Calculated properties

1. Al2Se3 in Pnma: r2SCAN+rVV10 formation enthalpy -0.97 eV/atom; vs observed: Al2Se3 (phase not stated): formation enthalpy = -135 kcal/mol, or -1.17 eV/atom (298 K)
2. MgBe in Pmma: DFT (PBE) (remark: doubtful: the cell and its end members may not have kept one structure) mixing energy relative to Be and Mg in the P63/mmc structure 339.2 meV atom⁻¹
3. Li2NiO2 in Immm: r2SCAN meta-GGA theoretical density 3.77 g/cm3, decomposition energy ΔE_d (compound minus competing phases) -27 meV atom⁻¹, E_coh per atom 4.38 eV/atom
4. Cu3MgS8 in P21, wavelength: 633, thickness: 10: r2SCAN, from the optical spectrum intraband plasma frequency 2.87 eV
5. Lu2AsH3 in P-3m1: r2SCAN meta-GGA shear modulus of elasticity 64 GPa, modulus of elasticity 157 GPa
6. ScNi in Pm-3m: PET-OMAD-S (machine-learned potential) cell volume per atom 15.2 Å³/atom; vs observed: volume = 15.94 Å³/atom (diffraction)
7. CaSmCuCoO6 in Cm: r2SCAN meta-GGA (remark: 4f moments left out) spontaneous magnetization 0.33 T, lowest energy among non-FM spin configurations, referenced to FM 41 meV per magnetic atom
8. AuSn3 in Pm-3m: DFT (PBEsol) theoretical density 9.701 g/cm3, average nearest-neighbor distance ⟨d_NN⟩ 3.223 Å, lattice parameter along the a axis 4.558 Å, average distance from the Au site to its 12 nearest neighbors 3.223 Å
9. Tl2CaO2 in R-3m: DD-r2SCANH with spin-orbit coupling calculated electronic band gap 2.67 eV
10. LuBiO4 in I-4m2: HSE06 hybrid DFT calculated minimum direct energy gap 2.88 eV, theoretical density 7.92 g/cm3
11. Ba8Hf7TiO24 in Amm2: r2SCAN meta-GGA high-frequency dielectric constant 4.41, frequency of the lowest Γ-point optical mode 33 1/cm, maximum phonon frequency ω_max at Γ (with NAC) 733 1/cm, average polar-mode frequency ⟨ω⟩ 158 1/cm
12. NbS2, sheet, two layers, turned 180°, S over a hollow: DFT-LDA density of states within about 0.2 eV of the Fermi energy 0.823 states/eV per atom
13. In2PSb(11-20) surface in R3m, 6.7 Å film: DFT (PBE) calculated electronic band gap 0.45 eV
14. Fe2TiSb in Fm-3m, double counting: fixed, kelvin: 600: PBEsol+DMFT at 600 K with a fixed double counting spectral weight on magnetic ions normalised to the total at the poorer edge of the DMFT energy gap, assigned 0 if there is no gap or a broad band sets it 0.0 %
15. Y2GaSbO7 in Imma: r2SCAN meta-GGA theoretical density 6.04 g/cm3, decomposition energy ΔE_d (compound minus competing phases) 2 meV atom⁻¹, E_coh per atom 5.87 eV/atom
16. zinc-blende ZnSe in F-43m: DFT (PBEsol) (remark: without LO-TO splitting) ω_max(Γ) 210 1/cm; vs observed: highest zone-centre phonon = 207 cm⁻¹ (zincblende, Raman scattering)